DFT results

We ran r2SCAN+rVV10 on KYGeSe₄ in P2₁ and found that its m_e* is 1.20 mₑ.

When C₈H₁₀MnN₁₂ in P-1 is calculated with r2SCAN+rVV10 (remark: without LO-TO splitting), the ω_max(Γ) is 3525 cm⁻¹.

When Li₃UNp₃S₈ in R-3m is calculated with DFT (r2SCAN), the magnetic moment on the uranium atom is 2.01 μ_B and the magnetic moment on the neptunium atom is 3.64 μ_B.

When CrSiO3 in Pmma (spins up-up-down) is calculated with vdW-DF2, the net spin moment is 0.27 μB/atom.

When holes in LiRh2Si2 in P4/mbm is calculated with HSE06 + SOC, the Seebeck coefficient (1e+18 cm⁻³ doping, 600 K) is 2 μV K⁻¹, the Seebeck coefficient (1e+19 cm⁻³ doping, 600 K) is 2 μV K⁻¹, the Seebeck coefficient (1e+20 cm⁻³ doping, 600 K) is 2 μV K⁻¹ and the Seebeck coefficient (1e+21 cm⁻³ doping, 600 K) is 4 μV K⁻¹.

We ran r2SCAN+rVV10 shifted to the HSE06 gap on NaSrP in P-62m and found that its n(E ⊥ c) at 589 nm is 3.00 and its refractive index n_c at 589 nm is 3.20.

We ran GLLB-SC on MgCd₂O₃ in P-3m1 and found that its calculated band-gap energy is 2.05 eV.

Measurements on Bi2Zr2O7 (defect fluorite, Fm-3m) find a band gap of 2.27 eV (powder, UV-Vis-NIR diffuse reflectance). We ran GW (G0W0@HSE06) on bismuth zirconate in Fd-3m and found that its calculated band-gap energy is 4.51 eV.

We ran r2SCAN+rVV10 shifted to the HSE06 gap on C₂₆H₂₂Cl₂IrN₆ in P-1 and found that its n(589 nm) at 7° from c is 1.24, its refractive index at 589 nm in a direction 45° from the a axis is 1.75 and its refractive index at 589 nm for light polarized at 37° to b is 2.50.

When V2Al5Zn in Cmmm is calculated with PBEsol+SOC, the electronic DOS in a window of about ±0.4 eV centered on the Fermi energy is 0.470 states/eV per atom.

When V₂WRe₂ in R-3m is calculated with PET-OMat-S (machine-learned potential) (remark: without LO-TO splitting), the ω_max(Γ) is 279 cm⁻¹.

We ran MACE-MPA-0+D3(BJ) (machine-learned potential) on neutral antisite Al on the Se sublattice in AlSeO₄F in P-1 (vs. pure elements, 28 atoms/cell) (remark: doubtful) and found that its formation energy is -0.46 eV.

We ran PET-MAD-S 1.6 (machine-learned potential) on Ba₅SeS₃Te in Cm and found that its formation energy per atom is -2.38 eV per atom.

We ran DD-RSH-CAM on a Co-for-C substitution in 3C-silicon carbide (remark: further charges may be stable) and found that its emission linewidth at 300 K for electron capture by the +3 charge state is 0.37 eV.

We ran HSE12 on PbGe in C2/m (at p = 2 GPa) and found that its calculated band-gap energy is 0.00 eV.

When Sc₂Rh₂Ga in Immm is calculated with DFT (r2SCAN), the zz component of the Ga electric-field-gradient tensor in its principal axis system is 13.9 ×10²¹ V/m², the η of the EFG at Ga is 0.65, the size of the Ga NMR quadrupolar coupling C_Q is 57.4 MHz and the highest-frequency Ga NQR line is 30.6 MHz.

When C8H9NO in P-1 is calculated with r2SCAN+rVV10, the occupation n_2p per C atom is 2.8, the occupied C 2p band center relative to the valence band maximum is -4.81 eV, the occupation n_1s per H atom is 0.7, the occupied H 1s band center relative to the valence band maximum is -5.75 eV, the occupation n_2p per O atom is 4.7 and the occupied O 2p band center relative to the valence band maximum is -3.60 eV.

We ran DFT (r2SCAN) on NiAs-type scandium monotelluride (+2% (11-20) biaxial strain, out-of-plane dimension fixed) and found that its lowest optical phonon frequency at Γ (imaginary shown as negative) is 110.7 cm⁻¹.

When ordered Zr₀.₅Ti₀.₅W₂ in F-43m is calculated with DFT (r2SCAN), the DOS(E_F) (with SOC) is 0.41 per eV per atom and the SOC-corrected cohesive energy is 6.80 eV per atom.

We ran DFT-PBEsol on the (100) surface of HfTiTa2Ge2 in I4mm (7.6 Å film) and found that its WF is 4.24 eV.

When Janus SnSeS is calculated with r2SCAN+rVV10, the phonon free energy F_ph(50 K) is 31 meV per atom, the phonon free energy F_ph(100 K) is 27 meV per atom, the phonon free energy F_ph(200 K) is 8 meV per atom, the phonon free energy F_ph(298 K) is -22 meV per atom, the phonon free energy F_ph(600 K) is -156 meV per atom and the phonon free energy F_ph(1000 K) is -394 meV per atom.

When CoFe₈ in I4/mmm is calculated with DFT-PBEsol, the electronic DOS in a window of about ±0.2 eV centered on the Fermi energy is 1.606 states/eV per atom, the G_H is 198.3 GPa, the VRH Young's modulus is 492.3 GPa, the elastic stiffness constant C11 is 632.1 GPa, the elastic stiffness constant C12 is 85.60 GPa and the elastic stiffness constant C13 is 235.0 GPa.

When V₃O₆(AsO₄) in P-4m2 is calculated with r2SCAN+rVV10 shifted to the HSE06 gap, the n(E ⊥ c) at 589 nm is 2.36 and the refractive index n_c at 589 nm is 2.18.

We ran DFT (r2SCAN) on Ba₄Au₃Br in Cmmm and found that its absorption cross section per unit volume of a small sphere in water from 400 to 700 nm is 39 μm²/μm³ and its absorption cross section per unit volume of a small sphere in water from 700 to 1350 nm is 9.7 μm²/μm³.

When La₂Pt₄CuP₃ in P-4m2 is calculated with DFT (r2SCAN), the maximum ρλ over the transport axes is 52.5 ×10⁻¹⁶ Ω m².

We ran DFT (r2SCAN) on Ti₃Mn₂Ga in P4/mmm and found that its calculated band-gap energy is 0.00 eV.

When germania in C2 is calculated with DFT (r2SCAN), the Kurtz–Perry effective second-harmonic generation coefficient d_KP is 1.16 pm/V, the max. d_SHG (all polarizations parallel) is 1.80 pm/V and the Miller's delta is 0.279 pm/V.

We ran r2SCAN+rVV10 on SrCu₂GeSe₄ in Pmn2₁ and found that its b-axis hole effective mass is 0.48 mₑ, its m_h* (∥ a) is 1.4 mₑ and its m*_h,∥c is 1.5 mₑ.

When Bi2ScO4F in P4/mmm is calculated with hybrid DFT (HSE06), the calculated band-gap energy is 2.60 eV.

When La₈Ge₃AsTe₄ in R-3m is calculated with r2SCAN+rVV10, the Te 5s PDOS at E_F (states/eV/Te atom) is 0.001 and the Te 5p PDOS at E_F (states/eV/Te atom) is 0.040.

We ran DFT (r2SCAN) on the (010) surface plane of MgTe₂O₅ in Pbcn (MgO₃-terminated, with 2 Te beneath, from the bulk band edges) and found that its surface ionization potential (IP) is 6.09 eV.

When Sr₂OIBr in C2/m is calculated with r2SCAN+rVV10, the b-axis hole effective mass is 2.2 mₑ and the m*_h,∥c is 9.2 mₑ.